Benchmark for Au2O3 (Fdd2)

Heat capacity at 300 K. Calculations give 96.35 J/(K mol Au2O3) with PET-OMAD-S (machine-learned potential), 95.85 J/(K mol Au2O3) with GGA-PBEsol and 95.4 J/(K mol Au2O3) with r²SCAN. Experiment gives 114 J/(mol K) (heat capacity, 298 K) and 114.01 J/(mol K) (heat capacity, 298 K).

Formation energy. Calculations give -0.33 eV/atom with LDA, -0.143 eV/atom with vdW-DF-C09, -0.173 eV/atom with r²SCAN+rVV10, 0.127 eV/atom with RPBE, -0.071 eV/atom with GGA-PBE, -0.115 eV/atom with GGA-PBEsol, 0.074 eV/atom with HSE, -0.094 eV/atom with WC, -0.077 eV/atom with r²SCANh, -0.057 eV/atom with SevenNet-0+D3(BJ) (machine-learned potential), -0.02 eV/atom with the RPA on formation and cohesion (on r²SCAN's orbitals), -0.162 eV/atom with MACE-MPA-0+D3(BJ) (machine-learned potential), -0.144 eV/atom with r²SCAN and -0.034 eV/atom with SevenNet-l3i5 (machine-learned potential). Measurements give -13 kJ/mol, or -0.0269 eV/atom (formation enthalpy), -12.98 kJ/mol, or -0.02691 eV/atom (formation enthalpy, 298 K) and -13 kJ/mol, or -0.02695 eV/atom (formation enthalpy, powder, differential scanning calorimetry of thermal decomposition).